Simulation summary

crystal  symmetry  case  measured  method  result
SnBaO3  R-3  -  -  DFT-r2SCAN  C11 198 GPa; C12 106 GPa; C13 60.6 GPa; C33 126 GPa; C44 36.8 GPa; C14 8.8 GPa
Sc2CaO4  Cmcm  p-type transport  -  r2SCAN + SOC  thermopower at 300 K for a doping level of 1e+18 cm⁻³ 644 μV/K; thermopower at 300 K for a doping level of 1e+19 cm⁻³ 446 μV/K; thermopower at 300 K for a doping level of 1e+20 cm⁻³ 251 μV/K; thermopower at 300 K for a doping level of 1e+21 cm⁻³ 84 μV/K
InAgAuCa  F-43m  -  -  DFT-PBEsol  ΔH_f -0.5 eV/atom
Cu5O2(PO4)2  P-1  -  volume 11.35 Å³/atom (diffraction)  DFT-r2SCAN  atomic volume 11 Å³ per atom